Q: What does PBE give for cubic strontium difluoride (under biaxial strain of -1.2% in the (001) plane)?
A: The E<sub>strain</sub> is 1.982 meV/atom and the average in-plane stress (tensile positive) is -1.572 GPa.

Task: estimate the VASP (PBEsol with hybrid band edges) result for 800 °C-grown WSe<sub>2</sub> + 10% WS<sub>2</sub> alloy (anion share 0, Nb dopant at 10^19.42 atoms/cm³).
Answer: base-10 logarithm of the hole concentration per cm³ 18.53, decimal logarithm of the solubility in atoms per cubic centimetre 20.28 and supersaturation Δμ -0.440 eV

Q: What does r2SCAN give for TiTaAg2 (space group P-6m2) (on the lattice of TiTaCu2) (remark: doubtful)?
A: The average electron speed at the Fermi level is 2.939 10⁵ m/s.

Task: estimate the r2SCAN result for Li<sub>2</sub>ZnO<sub>2</sub> (space group Fdd2, No. 43).
Answer: crystal density 3.79 g/cm³, E<sub>compound</sub> − E<sub>competing</sub> phases 40 meV/atom and cohesion energy 3.89 eV per atom

Task: estimate the r²SCAN+rVV10 result for graphite (C) (space group P63/mmc).
Answer: atomic volume 8.6 Å^3/atom
When it is measured, the volume is 8.82 Å³/atom (diffraction).

Task: estimate the r2SCAN result for Ho<sub>2</sub>MgZrAs<sub>4</sub> (space group P4/mmm, No. 123) (remark: 4f moments left out).
Answer: net spin moment 0.00 μB per atom

Task: estimate the LDA result for the (100) surface of MoSi2-type FeAl2 (space group I4/mmm) (4.5 Å film) (remark: doubtful).
Answer: surface energy σ 2.95 J m-2

Q: What does MACE-MPA-0 (machine-learned potential) give for TaNbCN (space group Pmm2, No. 25)?
A: The lowest optical phonon frequency at Γ (imaginary shown as negative) is 121.8 1/cm.